Task: estimate the r2SCAN result for Zn2VReO8 (C2).
Answer: formation energy per atom -1.9 eV per atom

Q: What does HSE06 give for trigonal Ba3Fe3Ge2TaO14 (P321)?
A: The formation energy per atom is -2.4 eV per atom.

Q: What does r2SCAN+U give for cubic Ba2MnTeO6 (Fm-3m)?
A: The formation energy per atom is -2.4 eV per atom.

Task: estimate the optB88-vdW result for tetragonal Ca2AgGaSe4 (I-42m) (remark: doubtful: it includes the strain energy of another functional's geometry).
Answer: formation energy per atom -1.1 eV per atom

Task: estimate the HSE06, corrected for spin-orbit coupling result for rhombohedral Ni3TeO6 (R3).
Answer: formation energy per atom -1.3 eV per atom
When it is measured, the formation enthalpy is -1265 kJ/mol (powder, 298 K, transpiration vapour pressure).

Q: What does PBEsol give for orthorhombic MnFe2B (Pnma)?
A: The formation energy per atom is -0.2 eV per atom.

Task: estimate the HSE06 result for monoclinic TlInSn2Bi2 (Cm) (remark: doubtful: it includes the strain energy of another functional's geometry).
Answer: formation energy per atom 0.1 eV per atom

Task: estimate the N12 result for tetragonal La2Co2AlSi (P4mm).
Answer: formation energy per atom -0.6 eV per atom